First-principles data

Rb₂HfBr₄I₂ (C2/m, #12), uniaxially strained by -2.4% along [010] by PET-OMat-S (machine-learned potential) -> atomic volume 40.8 Å³ per atom
Sn₃CGe₂ (I4̄m2, #119) by HSE12s -> atomic volume 23.8 Å³ per atom
Cu₃VSe₂S₂ (Cmm2, #35) by DFT (r2SCAN) -> atomic volume 20.6 Å³ per atom
LiAgGa₂Po₄ (I4̄, #82) by HSE06+D3 -> atomic volume 31.3 Å³ per atom
sodium hexafluorogallate (P2₁/c, #14) by DFT (r2SCAN) -> atomic volume 12.0 Å³ per atom
Ba₂Bi₃ (Immm, #71), -1% equibiaxial strain in (001) by DFT-PBEsol -> atomic volume 37.0 Å³ per atom [experiment: unstrained Ba2Bi3 (Immm): volume = 38.43 Å³/atom (293 K, diffraction)]
Eu3ThAl8 (R3m) by DFT (r2SCAN) -> atomic volume 21.5 Å³ per atom
LaIr₂In₅ (Immm, #71) by DFT (r2SCAN) -> atomic volume 22.6 Å³ per atom
AuCd (R3̄m, #166) by SCAN+rVV10 -> atomic volume 18.3 Å³ per atom [experiment: AuCd (Pm-3m): volume = 18.30 Å³/atom (diffraction)]
stannous monofluorophosphate (P2₁/c, #14) by r2SCAN+rVV10 -> atomic volume 14.5 Å³ per atom [experiment: volume = 14.88 Å³/atom (diffraction)]
RbInAsH (P6₃mc, #186) by PET-OMAD-S (machine-learned potential) -> atomic volume 25.7 Å³ per atom
Zn₃Se₂Te (P3m1, #156) by DFT (r2SCAN) -> atomic volume 24.7 Å³ per atom